ScCuEuS3 (Cmcm) by HSE -> calculated VBM–CBM gap 1.40 eV [measured: band gap = 1.63 eV (powder, diffuse reflectance)]
SnZn2Se4 (I-4) by HSE -> calculated VBM–CBM gap 1.77 eV